Q: What does r2SCAN+U give for monoclinic Ba4FeNbO8 (P21/c)?
A: The electron effective mass is 5.00 mₑ.

Q: What does DFT (r2SCAN) give for monoclinic K2N4O12Pd (P21/c)?
A: The mean atoms-in-molecules (AIM) basin volume for K is 19.9 Å³, the mean atoms-in-molecules (AIM) basin volume for Pd is 18.4 Å³, the mean atoms-in-molecules (AIM) basin volume for N is 5.9 Å³ and the mean atoms-in-molecules (AIM) basin volume for O is 15.6 Å³.

Task: estimate the DFT (PBEsol) result for trigonal Fe5O3Zr (P31m).
Answer: softest optical mode frequency at q = 0 (negative if unstable) -106.3 cm^-1

Q: What does PBE+D3 give for A15 Mo3Al (Pm-3n)?
A: The formation energy per atom is -0.25 eV per atom.

Q: What does DFT (r2SCAN) give for orthorhombic NTeTi3 (Cmcm)?
A: The titanium 3d density of states at the Fermi energy per eV per titanium atom is 1.14, the nitrogen 2p density of states at the Fermi energy per eV per nitrogen atom is 0.060, the tellurium 5s density of states at the Fermi energy per eV per tellurium atom is 0.022 and the tellurium 5p density of states at the Fermi energy per eV per tellurium atom is 0.11.

Task: estimate the BEEF-vdW result for ZrPtSn (F-43m) (+1.5% uniaxial strain along [001]) (remark: without LO-TO splitting).
Answer: maximum zone-center phonon frequency (no LO-TO splitting) 180 cm^-1

Task: estimate the r2SCAN+rVV10 result for cubic Br6H8N2Pd (Fm-3m).
Answer: distance to the convex hull 8 meV atom⁻¹, E_coh per atom 2.98 eV per atom and density ρ 3.86 g cm⁻³

Q: What does DFT (r2SCAN) give for hexagonal N3SnY4 (P63/mmc) (remark: without scattering by electrons; metallic, and in good metals electrons carry most of the heat; the lattice part leaves out scattering by electrons, so may be too high)?
A: The lattice contribution to the thermal conductivity along a at room temperature (Boltzmann transport, r2SCAN functional) is 9.51 W/m-K, the lattice thermal conductivity along the b axis at room temperature (BTE, r2SCAN) is 9.51 W/m-K, the lattice thermal conductivity along the c axis at room temperature (BTE, r2SCAN) is 5.11 W/m-K, the lattice contribution to the thermal conductivity at room temperature (directional average, single isotope per element, r2SCAN + BTE) is 8.13 W/m-K and the lattice thermal conductivity along the most conductive direction at room temperature (BTE, r2SCAN) is 9.51 W/m-K.

Task: estimate the DFT (r2SCAN) result for the tetragonal O4Pb2Zr(110) surface (P42/mbc).
Answer: surface formation energy 0.37 J/m^2

Task: estimate the DFT (r2SCAN) result for hexagonal AlNi5 (P-62m).
Answer: net magnetic moment μ 0.34 Bohr magnetons per atom

Task: estimate the optB86b-vdW result for CePt (Cmcm).
Answer: site-resolved spin magnetic moment of Ce 0.54 μB

Q: What does DFT (r2SCAN) give for cubic CrW3 (Fm-3m)?
A: The shortest W–Cr bond length is 2.68 Å and the shortest W–W distance is 2.68 Å.

Task: estimate the r2SCAN+U result for a random substitutional alloy of Zn0.75Ni0.25TiO3 (R-3).
Answer: mean absolute spin magnetic moment within Ni atomic spheres 1.70 μB

Task: estimate the DFT (r2SCAN) result for orthorhombic copper niobate (at a temperature of 600 K).
Answer: median heat-carrier MFP 8.4 nm, v_median of heat-carrying phonons 2.9 km s⁻¹ and thermal-conductivity-weighted median phonon lifetime 2.6 ps

Task: estimate the DFT (r2SCAN) result for La2PdAu3Ge4 (P-4m2).
Answer: lanthanum 5d density of states at the Fermi energy per eV per lanthanum atom 0.61, lanthanum 4f density of states at the Fermi energy per eV per lanthanum atom 0.11, palladium 4d density of states at the Fermi energy per eV per palladium atom 0.33, gold 5d density of states at the Fermi energy per eV per gold atom 0.12, germanium 4s density of states at the Fermi energy per eV per germanium atom 0.065 and germanium 4p density of states at the Fermi energy per eV per germanium atom 0.41

Task: estimate the hybrid DFT (HSE06) result for ZnSnP2(110) (I-42d) with an AlGaAs2(100) (P-4m2) [zincblende (110)] overlayer (remark: not checked against measurements).
Answer: ΔE_v (film relative to the substrate) 0.10 eV and ΔE_c (film relative to the substrate) 0.14 eV

Task: estimate the PET-OMat-S (machine-learned potential) result for cubic BiCsNa2 (Fm-3m).
Answer: softest optical mode frequency at q = 0 (negative if unstable) 47.79 cm^-1

Q: What does DFT (r2SCAN) give for monoclinic F6O10Sn13 (C2/c)?
A: The volume per atom is 21.1 A^3/atom.

Q: What does DFT (r2SCAN) give for rhombohedral bismuth orthoborate (BiBO3) (R3m)?
A: The electron eff. mass (ab plane) is 0.48 mₑ and the m_e* along c is 0.68 mₑ.

Task: estimate the hybrid DFT (HSE06) result for orthorhombic O8Ra2V3Y (Cmmm).
Answer: max. abs. magnetic moment per V atom (within atomic spheres) 1.49 μB

Task: estimate the DFT (r2SCAN) result for rhombohedral Fe6InN2Zn (R-3m).
Answer: average interband dielectric loss factor ε″ over the 800–2500 nm band 29

Q: What does r2SCAN+U give for trigonal Cs3F9K2Np (P-3m1)?
A: The net magnetic moment μ is 0.20 Bohr magnetons per atom.

Q: What does DFT (r2SCAN) give for tetragonal AuLaN (I4/mmm)?
A: The n-type DOS effective mass is 1.1 mₑ, the effective density of states in the conduction band at room temperature is 2.9e+19 per cm³, the splitting between the lowest and second-lowest conduction bands is 1.34 eV, the hole mass is 0.35 mₑ, the m*_DOS,h is 1.0 mₑ and the effective DOS N_v (T = 300 K) is 2.6e+19 per cm³.

Q: What does mBJ give for orthorhombic Ga2MgN4Pb (Pmm2) (remark: doubtful)?
A: The directionally averaged hole effective mass (harmonic mean) is 1.458 mₑ.

Q: What does r2SCAN+rVV10 give for amorphous indium tin zinc tungsten oxide (Sn/(In+Sn+Zn+W) = 0.29, Zn/(In+Sn+Zn+W) = 0.21, W/(In+Sn+Zn+W) = 0.06) (remark: a learned potential made the glass)?
A: The density ρ is 6.664 g cm⁻³, the elastic modulus is 99.674 GPa, the mean cationic coordination number ⟨CN⟩ is 5.395, the bond length (mean) is 2.084 Å and the ΔE_form is -1.781 eV per atom.

Task: estimate the a dielectric-dependent hybrid+SOC result for a β-Ga1.25Al0.75O3/β-Ga1.75Al0.25O3 heterostructure on a (001) β-Ga2O3 substrate.
Answer: ΔE_c (second layer relative to the first layer) -0.438 eV, computed bandgap of the first layer 5.714 eV and computed bandgap of the second layer 5.231 eV

In the lab, BaY2CuO5 (Pnma) shows a formation enthalpy of -2656 kJ/mol (orthorhombic Pnma, 298 K, dissolution calorimetry).
Q: What does revPBE give for Y-211 (Y211)?
A: The formation energy per atom is -2.53 eV per atom.

Task: estimate the PBEsol+DMFT at 600 K with a fixed double counting result for rhombohedral chromium(III) selenide (R-3).
Answer: spectral weight on magnetic ions normalised to the total at the poorer edge of the DMFT energy gap, assigned 0 if there is no gap or a broad band sets it 0.00 %

Q: What does r2SCAN+U+rVV10 give for MnBC5O5Cl2 (Fdd2)?
A: The electron effective mass is 2.90 mₑ.

Task: estimate the r2SCAN+rVV10 result for HgC2NH2I2 (P-1).
Answer: bulk modulus divided by modulus of rigidity 1.99, longitudinal sound velocity v_L 1.89 km s⁻¹, transverse wave speed c_T 1.04 km s⁻¹, mean sound velocity v_m 1.15 km s⁻¹, characteristic Debye temperature Θ 124 K and glass limit of κ_lat 0.29 W/m-K

Q: What does DFT (r2SCAN) give for rhombohedral Sb3Te4 (R-3m)?
A: The v_F (rms) is 8.63 10⁵ m/s, the a-axis plasma frequency is 5.98 eV, the ω_p (E ∥ b) is 5.98 eV and the ω_p (E ∥ c) is 4.28 eV.

Task: estimate the DFT (r2SCAN) result for RhPt2 (P-3m1) (remark: metallic, and in good metals electrons carry most of the heat).
Answer: carrier thermal conductivity at room temperature according to the Wiedemann–Franz law 64 W/m-K, bulk modulus divided by modulus of rigidity 2.63, longitudinal sound velocity v_L 4.50 km s⁻¹, transverse wave speed c_T 2.26 km s⁻¹, mean sound velocity v_m 2.54 km s⁻¹, characteristic Debye temperature Θ 307 K and glass limit of κ_lat 0.83 W/m-K